- monoclinic Ag₂HgSe₂ (P2₁/c, no. 14): r2SCAN, harmonic, at constant volume harmonic heat capacity at 298 K by r2SCAN 121.5 J/(mol K)
- cubic ordered InAs₀.₈₇₅P₀.₁₂₅ (F4̄3m, no. 216): r2SCAN+rVV10, harmonic, at constant volume harmonic heat capacity at 298 K by r2SCAN 47.2 J/(mol K)
- rhombohedral CaHfSb₂ (R3̄m, no. 166): r2SCAN, harmonic, at constant volume harmonic heat capacity at 298 K by r2SCAN 96.4 J/(mol K)
- zircon (ZrSiO₄): r2SCAN, harmonic, at constant volume harmonic heat capacity at 298 K by r2SCAN 99.0 J/(mol K); vs measured: heat capacity = 98.4 J/(mol K) (zircon, 298 K)
- cubic Co₂P (Fm3̄m, no. 225): r2SCAN, harmonic, at constant volume harmonic heat capacity at 298 K by r2SCAN 63.0 J/(mol K); vs measured: Co2P (Pnma): heat capacity = 64.8 J/(mol K) (298 K)
- cubic CrBe₃ (Pm3̄m, no. 221): r2SCAN, harmonic, at constant volume harmonic heat capacity at 298 K by r2SCAN 65.2 J/(mol K)
- MgSn2O5 (C2/c): r2SCAN, harmonic, at constant volume harmonic heat capacity at 298 K by r2SCAN 148.8 J/(mol K)
- rhombohedral BeSO₄ (R3̄, no. 148): r2SCAN+rVV10, harmonic, at constant volume harmonic heat capacity at 298 K by r2SCAN 84.0 J/(mol K); vs measured: BeSO4 (I-4): heat capacity = 85.68 J/(mol K) (298.15 K, evaluated compilation)
- orthorhombic PdBe (Pnma, no. 62): r2SCAN, harmonic, at constant volume harmonic heat capacity at 298 K by r2SCAN 40.8 J/(mol K)
- tetragonal HfTaWB₂ (P4₂/mnm, no. 136): r2SCAN, harmonic, at constant volume harmonic heat capacity at 298 K by r2SCAN 100.0 J/(mol K)
- orthorhombic PtSi (P2₁2₁2₁, no. 19): r2SCAN, harmonic, at constant volume harmonic heat capacity at 298 K by r2SCAN 45.0 J/(mol K)
- Ba3MoN4 (Pbca): r2SCAN, harmonic, at constant volume harmonic heat capacity at 298 K by r2SCAN 164.8 J/(mol K)